DFT results

HSE06 run on TmY2N3 (P-3m1) (remark: 4f levels left out) finished: calculated bandgap energy = 1.06 eV
r2SCAN run on CdPt3O6 (Cmmm) finished: calculated bandgap energy = 0.43 eV
r2SCAN run on Sr-åkermanite (Sr2MgSi2O7) (P-421m) finished: calculated bandgap energy = 5.26 eV [observed: optical gap 7.29 eV (powder, 10 K, host exciton peak in synchrotron VUV excitation spectrum)]
HSE06 run on trigonal CaBr₂·6H₂O (P321, trigonal) finished: calculated bandgap energy = 5.37 eV
HSE06 run on monoclinic intermetallic CuIn₃(110) surface (P2₁/m, monoclinic), film thickness 3.5 Å finished: calculated bandgap energy = 0.00 eV
HSE06 run on NaTaO2 (P-6m2) finished: calculated bandgap energy = 1.99 eV
PBEsol run on Ag2GeS2Te (Imm2), on the lattice of Ag2SnS2Te finished: calculated bandgap energy = 0.00 eV
r2SCAN run on monoclinic intermetallic V₅Ni₂Rh₅ (C2/m, monoclinic) finished: calculated bandgap energy = 0.00 eV
HSE06 run on monoclinic silver vanadium chloride AgV₂Cl₈ (C2/m, monoclinic) finished: calculated bandgap energy = 0.00 eV
MN12-SX run on rhombohedral KN₃ (potassium azide) (R3̄m, rhombohedral) finished: calculated bandgap energy = 4.46 eV
r²SCAN+rVV10 run on tetragonal barium manganese carbide BaMnC (P4/nmm, tetragonal) finished: calculated bandgap energy = 0.00 eV
r2SCAN run on tetragonal barium gold gallium germanide Ba₂AuGa₃Ge₄ (P4̄m2, tetragonal) finished: calculated bandgap energy = 0.00 eV
GW (G0W0@PBE) run on epsilon-FeSi (P213), at 8 GPa finished: calculated bandgap energy = 0.28 eV [observed: FeSi (P213) at ambient pressure: band gap 0.06 eV (electrical transport)]
HSE06 run on tetragonal mercury plutonium oxide HgPu₂O₂ (I4/mmm, tetragonal) finished: calculated bandgap energy = 0.00 eV
HSE06 run on orthorhombic cadmium lead telluride Cd₃PbTe₄ (Pmm2, orthorhombic), using the Cd₃HgTe₄ cell parameters finished: calculated bandgap energy = 1.61 eV
HSE06 run on triclinic C₂₀H₃₂Ag₂N₆O₆P₂ (P1̄, triclinic) finished: calculated bandgap energy = 3.58 eV
HSE06 run on monoclinic lutetium scandium gallium oxide Lu₂ScGaO₆ (P2₁/c, monoclinic) finished: calculated bandgap energy = 6.50 eV
WC run on cubic Co₂Si (dicobalt silicide) (Fm3̄m, cubic), biaxially strained by +2% in the (001) plane, cell otherwise fixed finished: calculated bandgap energy = 0.00 eV [observed: unstrained Co2Si (Pnma): band gap 0 eV (metallic, no gap)]
HSE06 run on monoclinic strontium calcium tin selenide SrCaSn₄Se₆ (C2/m, monoclinic) (remark: doubtful: the cells may differ in a second way, such as a distortion that only some of them made, so their differences needn't come from the stated change) finished: calculated bandgap energy = 0.99 eV
HSE06 run on NaScW2O8 (P2/c) finished: calculated bandgap energy = 4.77 eV
HSE06 run on Ba3Mg2Cu2As4 (P-3m1) finished: calculated bandgap energy = 0.90 eV
HSE06 run on rhombohedral InSiS₃ (R3̄, rhombohedral) finished: calculated bandgap energy = 2.50 eV
HSE06 run on Pd2Bi2Te (Cmc21) finished: calculated bandgap energy = 0.00 eV
HSE06+D3 run on Mg10Si3O14(OH)4 (Pnn2) finished: calculated bandgap energy = 7.41 eV
r2SCAN run on monoclinic intermetallic Ti₆NiPt₅ (C2/m, monoclinic) finished: calculated bandgap energy = 0.00 eV
r²SCAN+D3(BJ) run on NaInAs2O7 (C2) finished: calculated bandgap energy = 3.36 eV
HSE03+SOC run on triclinic ZnSnGePAs (P1, triclinic), +1% isotropic strain within the (001) plane finished: calculated bandgap energy = 0.37 eV
HSE06 run on orthorhombic strontium phosphide SrP₅ (Pnma, orthorhombic) finished: calculated bandgap energy = 0.00 eV
r²SCAN+rVV10 run on orthorhombic tin iridium oxide Sn₂IrO₆ (Pnnm, orthorhombic) finished: calculated bandgap energy = 0.00 eV
optB86b-vdW run on monoclinic KAsSe₂ (Cc, monoclinic) finished: calculated bandgap energy = 1.40 eV
r²SCAN+rVV10 run on C12H19NOZn (P-1) finished: calculated bandgap energy = 2.53 eV
HSE06 run on hexagonal ordered ScTe₀.₅S₀.₅ (P6₃/mmc, hexagonal) finished: calculated bandgap energy = 0.00 eV